MGGAC gives MnC2N2S2 (space group C2/m) (spins up-up-down) a largest local spin magnetic moment μ_spin of 4.471 μB. When MnC2N2S2 (C2/m) is measured, the ordered moment is 4.02 μB (for Mn, at 1.5 K, by neutron diffraction, on a powder).
r2SCAN predicts that Sr2LaRuO6 (space group P-1) has a largest local spin magnetic moment μ_spin of 2.120 μB and a 50th-percentile optical transition energy of 6.525 eV.
LDA+U predicts that ZnFeO2 (space group Pmmm) has a largest local spin magnetic moment μ_spin of 3.719 μB.
N12-SX gives Sr2MnZnO2SeS (space group P3m1) (1 + 1 superlattice) a largest local spin magnetic moment μ_spin of 4.318 μB and a 50th-percentile optical transition energy of 7.730 eV.
BEEF-vdW gives Li3VOF5 (space group P1) a largest local spin magnetic moment μ_spin of 1.005 μB.
sX-LDA gives HfZrMoTiO8 (space group P222) a largest local spin magnetic moment μ_spin of 1.777 μB.
r2SCAN predicts that TiMnO3 (space group R3c) has a largest local spin magnetic moment μ_spin of 4.431 μB. Experimentally, it has an ordered moment of 3.9 μB (for Mn, 2 K, neutron diffraction).
HSE06 predicts that Cu2CrSbTe4 (space group R-3m) (2 + 2 superlattice) has a largest local spin magnetic moment μ_spin of 3.376 μB.
rVV10+SOC gives α-oxygen (-4.5% biaxial strain in the (100) plane) a largest local spin magnetic moment μ_spin of 0.809 μB and a largest absolute orbital contribution to an atom's magnetic moment of 0.001 μB.
HSEsol predicts that cobalt oxyfluoride (CoOF) (space group P41212) (remark: not the ground state) has a largest local spin magnetic moment μ_spin of 1.805 μB.
r2SCAN predicts that Tl2MnBr2Cl4 (space group I4/mmm) has a largest local spin magnetic moment μ_spin of 3.034 μB and an enthalpy of mixing ΔH_mix from the Fm-3m end members Tl2MnBr6 and Tl2MnCl6 of 0.762 meV per atom.
PBEsol gives NiAu (space group P4/nmm) (remark: doubtful: the k-mesh, or the interpolation on it, may be too coarse) a largest local spin magnetic moment μ_spin of 0.448 μB.
LDA gives VPt2S6 (space group R-3) (spins alternating (0001) planes) a largest local spin magnetic moment μ_spin of 1.134 μB.
HSE06 predicts that SrReF6 (space group R-3m) has a largest local spin magnetic moment μ_spin of 1.793 μB.
BEEF-vdW gives Cd2FeHgTe4 (space group Pmm2) (+2.25% uniaxial strain along [010]) a largest local spin magnetic moment μ_spin of 3.234 μB.
HSE12s predicts that Cs2MoOCl5 (space group I4mm) has a largest local spin magnetic moment μ_spin of 0.507 μB.